How well do first-principles methods describe hcp Zn?

C13. Calculations give 65.43 GPa with PET-OMAD-S (machine-learned potential), 50.4 GPa with HSEsol, 44.05 GPa with MACE-MPA-0 (machine-learned potential), 71.8 GPa with r²SCAN+rVV10, 42.8 GPa with HSE06 hybrid DFT, 63.3 GPa with PBE+D3, 49.1 GPa with optB86b-vdW, 52.7 GPa with HSE06+D3, 58.1 GPa with r2SCAN meta-GGA, 79.3 GPa with revTPSS, 47.69 GPa with CHGNet 0.3.0 (machine-learned potential), 48.5 GPa with DFT (PBE), 59.6 GPa with SCAN and 66.7 GPa with DFT (PBEsol). In the lab it is 48.2 GPa (hexagonal, single crystal, 298 K) and 50.1 GPa (single crystal, 298 K, adiabatic).

Bulk modulus. Calculations give 97.5 GPa with DFT-LDA, 66.9 GPa with HSE06 hybrid DFT, 76.8 GPa with LAK, 80 GPa with r2SCAN meta-GGA, 83.6 GPa with revPBE+D3, Reuss's bound, as under hydrostatic pressure, 76.1 GPa with r²SCAN+rVV10, Reuss's bound, as under hydrostatic pressure, 79.1 GPa with SCAN, 67.24 GPa with DFT (PBE), 60.6 GPa with SCAN, Reuss's bound, as under hydrostatic pressure, 70.8 GPa with optB86b-vdW, 85.14 GPa with DFT (PBEsol), 85.8 GPa with r²SCAN+D4, 77.7 GPa with vdW-DF-cx and 82.5 GPa with HSE06+D3. Measurements give 59.8 GPa (hcp).

Mean speed of sound. Calculations give 2.69 km/s with r2SCAN meta-GGA. In the lab it is 2.708 km/s (Debye average of CRC Handbook measured speeds).

C33. Calculations give 76.4 GPa with r²SCAN+rVV10, 61.6 GPa with OFR2, 89.2 GPa with revPBE+D3, 44.12 GPa with MACE-MPA-0 (machine-learned potential), 60.6 GPa with SCAN, 79.8 GPa with r²SCAN+D3, 61.4 GPa with HSE06 hybrid DFT, 79.6 GPa with DFT (PBEsol), 58.7 GPa with DFT (PBE), 61 GPa with optB86b-vdW, 74.67 GPa with PET-OMAD-S (machine-learned potential), 74.5 GPa with r²SCAN+D4, 70.1 GPa with HSEsol and 56.3 GPa with r2SCAN meta-GGA. In the lab it is 62.3 GPa (hcp, single crystal, 298 K), 63.5 GPa (hexagonal, single crystal, 298 K) and 61.8 GPa (hexagonal, single crystal, 298 K).

Superconducting temperature. Calculations give 0.48 K with r2SCAN meta-GGA, 0.56 K with r²SCAN, by McMillan's formula and 0.57 K with r²SCAN, by Allen and Dynes formula. In the lab it is 0.9 K (rounded value at zero pressure) and 0.91 K (hexagonal).

Longitudinal speed of sound. Calculations give 4.27 km/s with vdW-DF-cx, 4.42 km/s with r²SCAN+rVV10, 3.77 km/s with rVV10, 3.87 km/s with revPBE, 4.36 km/s with DFT (PBEsol), 3.44 km/s with MACE-MPA-0 (machine-learned potential), 4.35 km/s with PBE+D3, 3.72 km/s with BEEF-vdW, 4.39 km/s with r²SCAN+D4, 4.04 km/s with DFT (PBE), 4.46 km/s with DFT-LDA, 4.13 km/s with optB86b-vdW, 4 km/s with vdW-DF3-opt2 and 4.29 km/s with r2SCAN meta-GGA. Measurements give 4.21 km/s (298 K) and 4200 m/s, or 4.2 km/s (typical value).

Melting point. Calculations give 673.1 K with DFT (PBEsol). In the lab it is 692.73 K (freezing point, IPTS-68 scale).

Electron-phonon coupling. Calculations give 0.39 with DFT (PBEsol) and 0.441 with r2SCAN meta-GGA. Experiment gives 0.38 (by McMillan's formula, from Tc and Debye temperature, mu* = 0.1) and 0.37.

Highest zone-center phonon (calculated without LO-TO splitting). Calculations give 161 cm⁻¹ with r²SCAN+D4, 164 cm⁻¹ with DFT-LDA, 131 cm⁻¹ with PBE0, 151 cm⁻¹ with r²SCAN, harmonic, 132 cm⁻¹ with DFT (PBE), 129 cm⁻¹ with HSE06 hybrid DFT, 151 cm⁻¹ with r2SCAN meta-GGA, 227.2 cm⁻¹ with vdW-DF, 148 cm⁻¹ with AM05, 168.8 cm⁻¹ with PET-OMat-S (machine-learned potential), 130.2 cm⁻¹ with SevenNet-l3i5 (machine-learned potential), 192 cm⁻¹ with revPBE+D3, 154.8 cm⁻¹ with DFT (PBEsol) and 186 cm⁻¹ with revTPSS. Experiment gives 4.57 THz, or 152 cm⁻¹ (hcp, 80 K, Γ3+ mode).

Band gap. Calculations give 0.00 eV with vdW-DF-cx, 0.00 eV with r2SCAN meta-GGA, 0.00 eV with DFT-LDA, 0.00 eV with LAK, 0.00 eV with HSE03, 0.00 eV with SCAN, 0.00 eV with LDA (VWN), 0.00 eV with MS2, 0.00 eV with DFT (PBEsol), 0.00 eV with DFT (PBE), 0.00 eV with r²SCAN+rVV10, 0.00 eV with HSE06 hybrid DFT, 0.00 eV with rev-vdW-DF2 and 0.00 eV with GW (G₀W₀@PBEsol). Experiment gives 0 eV (a metal, no gap).